Calculated properties

a-(HfO$_{2}$)$_{0.675}$(La$_{2}$O$_{3}$)$_{0.265}$(Y$_{2}$O$_{3}$)$_{0.06}$ by r²SCAN+rVV10 (remark: a learned potential made the glass) → mass density 7.645 g cm⁻³, modulus of elasticity 104.542 GPa, mean cation coordination number 6.464, mean bond distance 2.282 angstrom, per-atom formation energy -3.768 eV per atom
TiSb$_{2}$ (space group I4/mcm, No. 140) by DFT (r2SCAN) → ρ 7.44 g cm⁻³, formation energy with respect to competing phases -39 meV atom⁻¹, cohesion energy 3.68 eV per atom, D(E$_{F}$) 0.18 per eV per atom
Fe$_{4}$ZrSi$_{2}$ (space group Pnnm, No. 58) by DFT (r2SCAN) → ρ 6.55 g cm⁻³, formation energy with respect to competing phases 17 meV atom⁻¹, cohesion energy 5.22 eV per atom, D(E$_{F}$) 0.53 per eV per atom [experiment: Fe4ZrSi2 (P42/mnm): density 6.63 g/cm³]
Al$_{7}$GaBa$_{2}$ (space group P-4m2, No. 115) by DFT (r2SCAN) → ρ 3.76 g cm⁻³
LaNi2PO (space group Cmcm) by DFT (r2SCAN) → ρ 7.334 g cm⁻³, average nearest-neighbor distance 2.247 angstrom, unit-cell edge length a 3.644 angstrom, b lattice parameter 11.38 angstrom, c 6.622 angstrom, mean distance d$_{avg}$ of the 2 nearest atoms from the O site 2.151 angstrom
Cu$_{3}$Mn$_{4}$LuO$_{12}$ (space group Im-3, No. 204) by DFT (r2SCAN) → ρ 6.790 g cm⁻³, average nearest-neighbor distance 1.952 angstrom, unit-cell edge length a 7.245 angstrom, mean distance d$_{avg}$ of the 6 nearest atoms from the Mn site 1.919 angstrom [experiment: a = 7.241 Å (295 K, neutron or synchrotron X-ray diffraction)]
Pd$_{2}$Tc (space group Immm, No. 71) by DFT (r2SCAN) → ρ 11.80 g cm⁻³, formation energy with respect to competing phases 149 meV atom⁻¹, cohesion energy 4.74 eV per atom, D(E$_{F}$) 0.94 per eV per atom
clausthalite (PbSe) by rev-vdW-DF2 → ρ 8.11 g cm⁻³, formation energy with respect to competing phases -309 meV atom⁻¹ [experiment: density 8.1 g/cm³ (clausthalite, cubic, single crystal)]
a-Sb$_{40}$Se$_{60}$ (at.%) by r²SCAN+rVV10 (remark: a learned potential made the glass) → mass density 5.20 g cm⁻³
L21 GaTiFe$_{2}$ by OFR2 → ρ 7.96 g cm⁻³, D(E$_{F}$) 0.84 per eV per atom
Bi$_{3}$SbTe$_{2}$ (space group C2/c, No. 15) by rev-vdW-DF2 → ρ 8.41 g cm⁻³, D(E$_{F}$) 0.61 per eV per atom
Gd2MnAl3 (space group R-3m) by DFT (r2SCAN) → ρ 6.10 g cm⁻³, formation energy with respect to competing phases 12 meV atom⁻¹, cohesion energy 4.16 eV per atom, D(E$_{F}$) 0.51 per eV per atom
TiGeTe4 (space group Cmc21) by r²SCAN+rVV10 → ρ 6.17 g cm⁻³, formation energy with respect to competing phases 8 meV atom⁻¹, cohesion energy 3.60 eV per atom
BaHfB$_{2}$O$_{6}$ (space group R-3c, No. 167) by DFT (r2SCAN) → ρ 5.53 g cm⁻³, formation energy with respect to competing phases -35 meV atom⁻¹, cohesion energy 6.99 eV per atom
Fe$_{78}$B$_{16}$C$_{6}$ metallic glass (at.%) by DFT (r2SCAN) (remark: a learned potential made the glass) → mass density 7.311 g cm⁻³, mean coordination number 12.13, mean bond distance 2.471 angstrom, per-atom formation energy 0.079 eV per atom
GaInHf$_{8}$C$_{4}$Te$_{2}$ (space group Imm2, No. 44) by DFT (r2SCAN) → ρ 11.57 g cm⁻³, average nearest-neighbor distance 2.463 angstrom, unit-cell edge length a 3.397 angstrom, b lattice parameter 27.48 angstrom, c 5.890 angstrom, average distance d$_{avg}$ from Ga to the 6 nearest atoms 3.037 angstrom
alpha-Ca by DFT (r2SCAN) → ρ 1.54 g cm⁻³, formation energy with respect to competing phases 0 meV atom⁻¹ [experiment: density 1.53 g/cm³ (298 K, from structural data)]
CaMnGeO4 (space group Pnma) by r²SCAN+U → ρ 4.08 g cm⁻³, formation energy with respect to competing phases -16 meV atom⁻¹
W$_{2}$TiN$_{3}$ (space group P-62c, No. 190) by DFT (r2SCAN) → ρ 12.80 g cm⁻³, cohesion energy 6.74 eV per atom, D(E$_{F}$) 0.39 per eV per atom
Rh$_{3}$NdB$_{2}$ (space group P6/mmm, No. 191) by DFT (r2SCAN) → ρ 9.77 g cm⁻³, formation energy with respect to competing phases 14 meV atom⁻¹, D(E$_{F}$) 0.44 per eV per atom
AlIrRhTa (space group Pmmm, No. 47) by DFT (PBEsol) → ρ 14.15 g cm⁻³, average nearest-neighbor distance 2.694 angstrom, unit-cell edge length a 3.573 angstrom, b lattice parameter 4.032 angstrom, c 4.099 angstrom, mean distance d$_{avg}$ of the 12 nearest atoms from the Rh site 2.762 angstrom
a-(Ta$_{2}$O$_{5}$)$_{0.46}$(SiO$_{2}$)$_{0.35}$(TiO$_{2}$)$_{0.19}$ by r²SCAN+rVV10 (remark: a learned potential made the glass) → mass density 5.88 g cm⁻³
FeSi$_{22}$O$_{48}$As (space group P1, No. 1) by DFT (r2SCAN) → ρ 2.74 g cm⁻³, formation energy with respect to competing phases 20 meV atom⁻¹, cohesion energy 6.30 eV per atom
ZrAl$_{2}$N$_{3}$ (space group P3m1, No. 156) by DFT (r2SCAN) → ρ 4.70 g cm⁻³, formation energy with respect to competing phases 30 meV atom⁻¹, cohesion energy 6.25 eV per atom, D(E$_{F}$) 0.05 per eV per atom
CsTe$_{3}$I (space group P4/nmm, No. 129) by DFT (r2SCAN) → ρ 4.53 g cm⁻³, formation energy with respect to competing phases 206 meV atom⁻¹, cohesion energy 2.26 eV per atom, D(E$_{F}$) 0.13 per eV per atom
YTiNbO6 (space group P21/c) by DFT (r2SCAN) → ρ 5.12 g cm⁻³, formation energy with respect to competing phases 7 meV atom⁻¹, cohesion energy 7.00 eV per atom
Ti$_{3}$HfN$_{4}$ (space group Pm-3m, No. 221) by DFT (r2SCAN) → ρ 7.76 g cm⁻³, formation energy with respect to competing phases 37 meV atom⁻¹, cohesion energy 6.85 eV per atom, D(E$_{F}$) 0.41 per eV per atom
Sc$_{3}$CN (space group P3m1, No. 156) by DFT (r2SCAN) → ρ 3.54 g cm⁻³, formation energy with respect to competing phases 34 meV atom⁻¹, cohesion energy 6.08 eV per atom, D(E$_{F}$) 0.39 per eV per atom
a-(ZnO)$_{0.53}$(SnO$_{2}$)$_{0.47}$ by r²SCAN+rVV10 (remark: a learned potential made the glass) → mass density 6.235 g cm⁻³, modulus of elasticity 117.708 GPa, mean cation coordination number 5.156, mean bond distance 2.040 angstrom, per-atom formation energy -1.679 eV per atom
AgGeSbSe$_{3}$ (space group Cc, No. 9) by DFT (r2SCAN) → ρ 5.82 g cm⁻³, cohesion energy 3.03 eV per atom
LaNi2GaSb (space group P4/nmm) by DFT (r2SCAN) → ρ 7.95 g cm⁻³
ZrCdTlF$_{7}$ (space group Cmcm, No. 63) by DFT (r2SCAN) → ρ 5.58 g cm⁻³